DFT results

Bi1 In4 Ni4 Sb3 (space group P-43m) | SOGGA | calculated Eg 0.00 eV
Cs3 Pu1 Te6 Y2 (space group C2/m) | r2SCAN+rVV10 | net magnetization 0.42 μB per atom
InN (indium nitride) (space group F-43m), nitrogen monovacancy, chemical potentials set by the host's decomposition products | r2SCAN with HSE06 band edges | defect formation energy E^f for a mid-gap Fermi level 0.16 eV
rutile zinc fluoride | HSEsol | shear modulus (isotropic average) 40.5 GPa | effective isotropic Young modulus Y 109 GPa | orientation-averaged Poisson's ratio 0.348 | C11 139 GPa | C12 105 GPa | C13 99.0 GPa; vs measured: shear modulus 39.37 GPa (rutile, 296 K, Hill average from single-crystal elastic constants, ultrasonic pulse), Poisson's ratio 0.334 (rutile, 296 K, Hill average from single-crystal elastic constants, ultrasonic pulse), C11 125.5 GPa, C12 91.8 GPa, C13 83 GPa